First-principles data

L12-ordered CoPt<sub>3</sub> (-1% uniaxial strain along [001]) was studied in WC, where its magnetic moment per atom equals 0.68 μB/atom. Measurements on unstrained Co0.25Pt0.75 (Pm-3m) find a saturation moment per atom of 0.7 μB.
Within DFT-r2SCAN, Ni2B in I4/mcm is found to have a ⟨V<sub>Bader</sub>⟩(Ni) of 9.4 Å3 and a ⟨V<sub>Bader</sub>⟩(B) of 6.8 Å3.
LiInZrBr<sub>6</sub> in P-31c, No. 163 was studied in r²SCAN+rVV10, where its E<sub>hull</sub> equals 36 meV atom⁻¹, its E<sub>coh</sub> equals 3.55 eV per atom and its mass density equals 4.06 g/cc.
YBi(PO<sub>4</sub>)<sub>2</sub> in I-4m2, No. 119 was studied in DFT-r2SCAN, where its Bi rms displacement ⟨u²⟩^(1/2) per Cartesian component at 0 K equals 3.0 pm and its Bi rms displacement ⟨u²⟩^(1/2) per Cartesian component at room temperature equals 7.0 pm.
Within DFT-PBEsol, Y<sub>8</sub>C<sub>3</sub>N in R-3m, No. 166 is found to have a volume per atom of 21.7 Å^3/atom.
GeTe in R-3m was studied in r²SCAN+rVV10, where its elastic shear modulus equals 20.3 GPa, its E-modulus equals 49.1 GPa, its Poisson's ratio equals 0.21, its mass density equals 5.84 g/cc and its A^U equals 3.7. In the lab, GeTe (R3m) shows a shear modulus of 23.4 GPa (ultrasonic pulse-echo time of flight), a Young's modulus of 50.9 GPa (resonant ultrasound spectroscopy at room temperature), a Poisson's ratio of 0.27 (resonant ultrasound spectroscopy at room temperature) and a density of 6.14 g/cm³.
Within HSE06, on the structure from r²SCAN+rVV10, Zr2Se3S3 in Pm is found to have a high-frequency dielectric constant (HSE06) of 7.39.
Within DFT-r2SCAN, rhombohedral lanthanum aluminate is found to have a mass density of 6.51 g/cc, an energy relative to the most stable decomposition products of -69 meV atom⁻¹ and an E<sub>coh</sub> of 6.83 eV per atom. When LaAlO3 (R-3c) is measured, the density is 6.51 g/cm³ (pseudocubic perovskite, single crystal, 298 K).
Within r²SCAN+rVV10 with HSE06 band edges, the point defect Va<sub>As</sub> in MgZnSn<sub>2</sub>As<sub>4</sub> in I-4, No. 82 is found to have an emission linewidth at room temperature for hole capture by the -1 charge state of 0.20 eV.
Tl<sub>2</sub>SeBr<sub>2</sub>Cl<sub>4</sub> in I4/m, No. 87 was studied in r²SCAN+rVV10, where its elastic shear modulus equals 9.3 GPa, its E-modulus equals 24.6 GPa, its Poisson's ratio equals 0.32, its mass density equals 5.30 g/cc, its inverse volume compressibility equals 22.6 GPa and its A^U equals 0.70.
Within DFT (LDA), a sheet of V2Sn2S3Se5 in Cm (2 layers) is found to have a calculated E<sub>g</sub> of 0.00 eV.
The point defect O<sub>N</sub> in Ca(SCN)<sub>2</sub> (calcium thiocyanate) in C2/c, No. 15 was studied in r²SCAN with HSE06 band edges, where its ZPL energy for hole capture by the 0 charge state equals 2.40 eV.
Within r²SCAN+U, Sr<sub>3</sub>InCrO<sub>6</sub> in R-3c, No. 167 (at 600 K) is found to have a wavenumber below which vibrational modes carry 50% of the heat current of 66 cm⁻¹ and a wavenumber below which vibrational modes carry 90% of the heat current of 188 cm⁻¹.
Within r²SCAN+rVV10, a ZrC(100)/Si<sub>2</sub>CN<sub>4</sub>(100) junction is found to have a shortest interatomic distance across the interface of 1.90 Å and an interfacial dipole shift of -1.49 eV.
Within DFT-r2SCAN, Eu<sub>5</sub>Zr<sub>3</sub>S<sub>12</sub> in P-62m, No. 189 is found to have a d(log moment)/d(log volume) of 0.03 and an inverse volume compressibility of 65.7 GPa.
Within DFT-r2SCAN, Zr<sub>2</sub>Co<sub>3</sub>Al in P6<sub>3</sub>/mmc, No. 194 is found to have a bare conduction-electron plasma energy E<sub>p</sub> of 2.91 eV, a lowest bulk plasmon energy of 17.28 eV, a Q<sub>LSP</sub> (−ε′/ε″) at 633 nm of 0.08, a solar absorptivity of the opaque material of 38 %, a fraction of daylight transmitted by a 10-nm-thick film of 16 % and an average imaginary part of the interband relative permittivity (800–2500 nm) of 50.